AgTl2AsTe2 (I-4m2, #119) was studied in r²SCAN, where its electronic DOS in a window of about ±0.2 eV centered on the Fermi energy equals 0.100 states/eV per atom. La6Zn4O13 (Cm, #8) was studied in r2SCANh, where its theoretical bandgap equals 2.77 eV. Within r²SCAN, Y2ScRhGa3Ge2 (Amm2, #38) is found to have an yttrium 4d density of states at the Fermi energy per eV per yttrium atom of 0.39, a scandium 3d density of states at the Fermi energy per eV per scandium atom of 0.51, a rhodium 4d density of states at the Fermi energy per eV per rhodium atom of 0.21, a gallium 4s density of states at the Fermi energy per eV per gallium atom of 0.013, a gallium 4p density of states at the Fermi energy per eV per gallium atom of 0.13 and a germanium 4s density of states at the Fermi energy per eV per germanium atom of 0.013. Within PET-OMat-S (machine-learned potential), In2Al2As3Sb (R3m) (+1% uniaxial strain along [1-100]) is found to have a lowest ω_opt(Γ) (< 0 if imaginary) of 25.54 cm-1. VBr2 (P-3m1, #164) was studied in LDA, where its highest spin magnetic moment among all atomic sites equals 2.919 Bohr magnetons. La4Ni2Ga5 (P2/m) was studied in r²SCAN, where its imaginary part of the interband dielectric function at 3 eV equals 11 and its imaginary part of the interband dielectric function at 5 eV equals 6.9. Within r2SCAN+U, MgFeSnO4 (P4_122, #91) is found to have a theoretical bandgap of 1.27 eV. Within r2SCAN+rVV10, ordered Hf0.5Ti0.5Bi2 (I422, #97) is found to have a resistivity × MFP, worst axis of 49.8 ×10⁻¹⁶ Ω m². Within r²SCAN, WMo2Cr (P4mm) is found to have a resistivity × MFP, worst axis of 10.3 ×10⁻¹⁶ Ω m² and a spin polarization P of the electric current of -24 %. The Sm_Sr defect in SrWO4 (P4/nbm, #125) (at the chemical potential limit most favorable to the defect) was studied in r2SCAN with HSE06 band edges (remark: further charges may be stable), where its E_form (E_F at midgap) equals -0.91 eV. Within r²SCAN, PdAgGa2 (P21) is found to have a mean atomic volume of 15.8 Å³/atom. Pt3Tl2SeS (R3m, #160) was studied in MACE-MPA-0 (machine-learned potential) (remark: doubtful: it relaxed to a cell whose proportions differ from the given one's by over 8%), where its Voigt–Reuss–Hill shear modulus equals 3.97 GPa, its isotropic Young's modulus in the Voigt–Reuss–Hill (VRH) scheme equals 11.15 GPa, its second-order elastic constant C11 equals 45.72 GPa, its second-order elastic constant C12 equals 41.76 GPa, its second-order elastic constant C13 equals 20.78 GPa and its second-order elastic constant C33 equals 12.62 GPa. Cu(100) [Fm-3m] on top of Ag2ZnSnS4(001) [I-42m] was studied in r2SCAN+rVV10 with HSE06 band edges (remark: this method failed a lab check: a barrier's change between two metals on one substrate), where its n-type Schottky barrier equals 0.349 eV and its p-type Schottky barrier equals 0.976 eV. Within GGA-PBEsol, In2Al2PAs3 (Cmmm, #65) (under 2 GPa pressure) is found to have a mean atomic volume of 19.6 Å³/atom. CaMgS2 (R-3m, #166) was studied in r²SCAN, where its energy above the convex hull equals 28 meV atom⁻¹, its cohesive energy (E_coh) equals 4.47 eV atom⁻¹ and its volumetric mass density equals 2.63 g/cm3. Within r²SCAN, Sr(NH2)2 (P2_1/c, #14) is found to have an energy separation ΔE to the next valence band of 0.00 eV. Al2Ti7O15 (P-1) was studied in r2SCAN+U, where its rigidity modulus equals 94.4 GPa, its E equals 247 GPa, its transverse contraction ratio equals 0.31, its volumetric mass density equals 4.13 g/cm3, its bulk modulus equals 212 GPa and its universal elastic anisotropy (A_U) equals 0.36. CuZn5 (Cm) was studied in r²SCAN, where its electric field gradient V_zz at Cu equals -1.29 ×10²¹ V/m², its EFG asymmetry parameter η at the Cu site equals 0.04, its magnitude of the Cu quadrupole coupling constant equals 6.88 MHz and its highest nuclear quadrupole resonance frequency of copper equals 3.44 MHz. Within r2SCAN+rVV10, Ta5Ga2As (I4/mcm, #140) is found to have a current spin polarization P (majority minus minority) of 0.00 %, an rms group velocity of electrons at the Fermi energy of 4.96 10⁵ m/s, a smallest unscreened plasma frequency for any polarisation direction of 2.54 eV, a ρλ product of 36.7 10⁻¹⁶ Ω m², a best-axis resistivity scaling figure of merit ρ_0 × λ of 36.3 10⁻¹⁶ Ω m² and a resistivity times electron mean free path along the axis where the product is largest of 37.5 10⁻¹⁶ Ω m². Mg2HgTe3 (I-4m2, #119) was studied in r²SCAN, where its rigidity modulus equals 14 GPa and its E equals 36 GPa. CaMg2N2 (P-3m1, #164) was studied in GW (G0W0 from r2SCAN), where its theoretical lowest direct bandgap equals 3.77 eV, its Z factor at the valence band edge equals 0.76 and its QP renormalization factor Z_CBM equals 0.81. In experiments on it, the band gap is 3.25 eV (powder, optical reflectance). Within r²SCAN, YMnC2 (Amm2, #38) is found to have a reflectance at a wavelength of 450 nm of 39 %, a reflectance at a wavelength of 550 nm of 43 %, a reflectance at a wavelength of 633 nm of 42 % and a reflectance at a wavelength of 650 nm of 42 %. Within r²SCAN, BiScO3 (R-3, #148) (for T = 300 K) is found to have a 100 × F_cubic/F_harmonic at classical thermal displacements of 15, a four-phonon percentage of the total scattering rate of heat-carrying phonons of 19 and a percentage of lattice thermal conductivity from wave-like tunnelling of 29. Sr(001) on a B-ended aluminium diboride-type ZrB2(0001) substrate was studied in r2SCAN+rVV10, where its ideal work of separation (W_sep) equals 3.16 J m⁻², its W_ad (capped at 2γ_metal) equals 0.84 J m⁻², its contact angle θ equals 0 ° and its interface spacing equals 2.18 Å. Within r²SCAN, ordered PdGe0.5Si0.5 (P2_1/m, #11) is found to have an electric field gradient V_zz at Ge of -6.29 ×10²¹ V/m², an EFG asymmetry parameter η at the Ge site of 0.34, a magnitude of the Ge quadrupole coupling constant of 29.8 MHz, a highest nuclear quadrupole resonance frequency of germanium of 4.92 MHz, an electric field gradient V_zz at Si of -2.51 ×10²¹ V/m² and an EFG asymmetry parameter η at the Si site of 0.23. WNbS2Se2 (Cm) was studied in r2SCAN+rVV10, where its mean atomic volume equals 20.0 Å³/atom. Within r²SCAN, Gd3AlCrS7 (P1, #1) is found to have an elastic tensor component C44 of 38.0 GPa, an elastic tensor component C55 of 35.5 GPa, an elastic tensor component C66 of 35.7 GPa, an elastic tensor component C14 of -0.6 GPa, an elastic tensor component C15 of 4.6 GPa and an elastic tensor component C16 of 2.9 GPa. Within r²SCAN, the Y9Al3O2 (10-10) surface (P-3m1, #164) (terminated by a half-occupied layer of Y over YAlO, 2 Y and YAl) is found to have a displacement of surface yttrium atoms away from the middle of the slab of -0.04 Å. Ca2AuGa3 (Cm, #8) was studied in HSE06, where its Θ_D (elastic) equals 288.8 K. Within r²SCAN, Ba3Bi(BO3)3 (R-3, #148) is found to have a closest B–O contact distance of 1.36 Å, a closest Bi–O contact distance of 2.35 Å and a closest Ba–O contact distance of 2.65 Å. ZrCo3Ge3 (Cmmm, #65) was studied in r²SCAN, where its enthalpy of formation equals -0.28 eV atom⁻¹. Within r²SCAN, Hf3ZrTa8Sb3As (Pmm2, #25) is found to have a mean atomic volume of 19.5 Å³/atom.